First-principles data

Calculations on TiS3 in P21/m with r2SCANh yield a computed band gap of 1.05 eV. Experimentally, TiS3 (P21/m) has an optical gap of 1.0 eV (rounded literature value).
Calculations on MgCd₃(SeO₃)₄ in P-1 with DFT-r2SCAN yield a hole mass (at 24° from a) of 3.0 m_e, a hole mass (at 22° from [01−1]) of 7.3 m_e and a hole mass (at 23° from [011]) of 12 m_e.